Calculated properties

Within r2SCANh, c-BP is found to have a polycrystalline shear modulus G of 177 GPa, a polycrystalline Young's modulus E of 396 GPa, an orientation-averaged Poisson's ratio of 0.117, an elastic stiffness c11 of 368 GPa, an elastic stiffness c12 of 74.9 GPa and an elastic stiffness c13 of 74.9 GPa. When BP (F-43m) is measured, the shear modulus is 136 GPa, the Young's modulus is 324 GPa, the Poisson's ratio is 0.15 (polycrystal, derived from nanoindentation modulus and X-ray bulk modulus), the C11 is 315 GPa (zincblende) and the C12 is 100 GPa (zincblende, 298 K, Brillouin scattering).
tetragonal GeO2(100)/hexagonal CdSe(10-10) was studied in r2SCAN+rVV10 with HSE06 band edges, where its valence band offset Ev(film) − Ev(substrate) equals -2.87 eV and its conduction band offset Ec(film) − Ec(substrate) equals -0.58 eV.
Within DFT (r2SCAN), CoSbS (100) [P213] (outermost layer SbS, subsurface Co) is found to have an E_surf of 1.0 J/m^2.
Within DFT (r2SCAN), CaInAl [P-6m2] is found to have a width of the photon-energy range with hyperbolic dispersion of 0.34 eV and a mean ε2 over 800–2500 nm (interband only, no Drude term) of 11.
BaSnOS [Pbcm] was studied in r2SCAN+rVV10, where its effective hole mass parallel to b equals 3.5 m_0, its hole effective mass along [100] equals 4.2 m_0 and its m*h,∥c equals 4.5 m_0.
Within DFT (r2SCAN), AgNb3O8 [Ibam] (absolute temperature 300 K) is found to have a lattice thermal conductivity of 2.1 W m⁻¹ K⁻¹, an isotopically pure lattice thermal conductivity of 2.1 W m⁻¹ K⁻¹, a lattice thermal conductivity at a grain size of 100 nm of 2.0 W m⁻¹ K⁻¹, a lattice thermal diffusivity of 0.76 mm²/s, a constant-volume heat capacity of 2.81 MJ/(m³ K) and an anharmonic phonon line width in % of frequency (heat-capacity-weighted average) of 5.2.
Ba3MnTi2O8 [P-3m1] was studied in r2SCAN+U, where its manganese site moment equals 4.25 Bohr magnetons and its titanium site moment equals 0.04 Bohr magnetons.
Within PET-MAD-S 1.6 (machine-learned potential), Rb3TaSe2Po2 [Fmm2] is found to have a V/N of 41 A^3/atom.
Ti4VIn3 [I4/mmm] (+2% uniaxial strain along [100]) was studied in PET-OMAD-S (machine-learned potential), where its V/N equals 18 A^3/atom.
SrCdAsI [R-3m] was studied in r2SCAN+rVV10, where its size of the I NMR quadrupolar coupling CQ equals 51.6 MHz and its I NQR frequency ν_NQR (highest line) equals 15.5 MHz.
B4P3Sb [P3m1] (uniaxial strain ε = +1% along [1-100]) was studied in DFT (r2SCAN), where its energy relative to the unstrained structure equals 1.387 meV per atom and its longitudinal stress in uniaxial tension (+) or compression (−) equals 3.326 GPa.
Nb2Ni3S8 [Pbam] was studied in r2SCAN shifted to the HSE06 gap, where its n (E ∥ a, λ = 589 nm) equals 3.42, its nb(589 nm) equals 3.31 and its refractive index n in the crystallographic c direction at λ = 589 nm equals 4.14.
tetragonal PbF4(001) covered by hexagonal Ru(10-10) was studied in r2SCAN+rVV10 with HSE06 band edges (remark: this method failed a lab check: a barrier's change between two metals on one substrate), where its φBn equals 0.09 eV and its φBp equals 3.67 eV.
Within r2SCAN+rVV10, C16H16ClNO2S2 [Pc] is found to have a CBM effective mass of 5.60 m_0.
Ti2TaMoCu2 [P21/m] (2/2 superlattice) was studied in DFT-PBEsol, where its computed VBM–CBM gap equals 0.0 eV.
Within DFT (r2SCAN), B8O [Cm] (absolute temperature 300 K) is found to have a third-order anharmonic force in classically sampled thermal configurations as a percent of the harmonic force of 11, a four-phonon share of heat-carrying phonon scattering in per cent of 1 and a tunnelling contribution as a percentage of thermal conductivity of 0.00.
PdF2 [P21/c] was studied in r2SCAN+rVV10, where its effective mass of holes at 7° to the a-axis equals 1.8 m_0, its valence-band hole effective mass at an angle of 7° to the reciprocal axis c* equals 3.5 m_0 and its effective hole mass parallel to b equals 6.2 m_0.
Na4Sc3SbSe8 [R-3m] was studied in DFT (r2SCAN), where its energy above the convex hull equals 12 meV per atom, its cohesive energy equals 4.01 eV per atom, its ρ_calc equals 4.29 g/cm^3 and its SOC-corrected formation energy equals -1.556 eV per atom.
Within r2SCAN+rVV10 with HSE06 band edges, MoSSe on PtSe2 is found to have a conduction band offset Ec(top layer) − Ec(bottom layer) of 0.409 eV.
Within r2SCAN+rVV10, ordered W0.5Mo0.5S2 [Amm2] is found to have a dω_max/dP of 1.8 cm-1/GPa, a Gruneisen parameter of the highest phonon mode of 0.14, a smallest Gruneisen parameter of phonon modes at 50 cm-1 and above of 0.07 and a B of 37 GPa.
Li2CoGeS4 [Pc] was studied in DFT (r2SCAN), where its E_f equals -0.9 eV per atom.
ScRuRhGe [F-43m] was studied in DFT (r2SCAN), where its real dielectric function ε1(633 nm) equals 10 and its imaginary dielectric function ε2(633 nm) equals 25.
TlBa2Hg2V3O12 [I41/acd] was studied in DFT (r2SCAN), where its E_f equals -2.2 eV per atom.
Within DFT (r2SCAN), La5Ni2Ga [I4/mcm] is found to have a (ρλ)_max (worst transport axis) of 35.4 ×10⁻¹⁶ Ω m².